DFT results

| crystal | space group | case | functional | remark | result | lab value |
|---|---|---|---|---|---|---|
| BaMn2As2 | I4/mmm, tetragonal | biaxially strained by +2% in the (100) plane | PBEsol | - | lattice constant c 13.28 Å; density 6.121 g/cm³; mean distance to the nearest neighbour 2.652 Å; shortest distance from Ba to its first shell of neighbours 3.424 Å; longest distance from Ba to its first shell of neighbours 4.090 Å; strain normal to the (100) plane -1.094 % | unstrained BaMn2As2 (tetragonal ThCr2Si2-type, I4/mmm): a = 4.169, c = 13.473 Å (single crystal, 293 K, single-crystal x-ray diffraction) |
| CaSc2TiO6 | R3 | Sc vacancy, site 3a at 0 0 0.72 | r²SCAN with HSE06 band edges | further charges may be stable | emission width at 300 K (electron capture at charge 0) 0.83 eV | - |
| 2H-MoSe2 | P63/mmc | Fe on Mo's site | HSE06 | further charges may be stable | zero phonon line (hole capture at charge -1) 0.72 eV; relaxation energy (hole capture at charge -1) 0.05 eV; emission peak if radiative (hole capture at charge -1) 0.68 eV; emission width at 300 K (hole capture at charge -1) 0.12 eV | - |
| BaSr5S2Se4 | C2/m | - | PET-OMAD-S (machine-learned potential) | - | formation energy -2.10 eV/atom | - |